Computed values

Y₄CoB₁₄ in P4/mnc, #128 by DFT-r2SCAN → distance to the convex hull 0.0 meV per atom, energy of cohesion 6.34 eV/atom, density of states at the Fermi level 0.26 per eV per atom, Sommerfeld constant without mass enhancement 11.4 mJ/(mol K²), ρ_calc 4.81 g/cm^3
Mg2V4O9 in C2/c by DFT-r2SCAN → distance to the convex hull 23 meV per atom, energy of cohesion 5.92 eV/atom, density of states at the Fermi level 0.24 per eV per atom, Sommerfeld constant without mass enhancement 8.5 mJ/(mol K²), ρ_calc 4.44 g/cm^3
Na₃CoO₂ in P4₂/mnm, #136 by DFT-r2SCAN → C_V,m at 50 K 30.6 J/(mol K), C_V,m at 100 K 73.8 J/(mol K), C_V,m at 200 K 114.0 J/(mol K), C_V,m at 298 K 129.0 J/(mol K), C_V,m at 600 K 143.4 J/(mol K), C_V,m at 1000 K 147.6 J/(mol K)
SrBi3 in Immm by r²SCAN+rVV10 → distance to the convex hull 76 meV per atom, energy of cohesion 2.86 eV/atom, density of states at the Fermi level 0.49 per eV per atom, Sommerfeld constant without mass enhancement 4.64 mJ/(mol K²), ρ_calc 9.19 g/cm^3, ΔE_f with SOC -0.474 eV/atom; vs expt.: SrBi3 (Pm-3m): Sommerfeld coefficient 10.24 mJ/(mol K²) (from the heat capacity, on a single crystal)
ZrFe3B2 in P6/mmm by DFT-r2SCAN → distance to the convex hull 223 meV per atom, energy of cohesion 5.65 eV/atom, density of states at the Fermi level 0.55 per eV per atom, Sommerfeld constant without mass enhancement 7.74 mJ/(mol K²), ρ_calc 7.22 g/cm^3
amorphous Al42Mg24Hf22Y12 oxide by r²SCAN+rVV10 (remark: a learned potential made the glass) → S_vib(300 K) 2.01 k_B per atom, vibrational zero-point energy 77.2 meV per atom
RbMoTeO6 in P312, +1% uniaxial strain along [0001] by PBEsol+DMFT → Sommerfeld parameter γ 7.686 mJ/(mol K²)
Ni₇Ge in Fm-3m, #225 by PBEsol+DMFT → Sommerfeld parameter γ 79.664 mJ/(mol K²)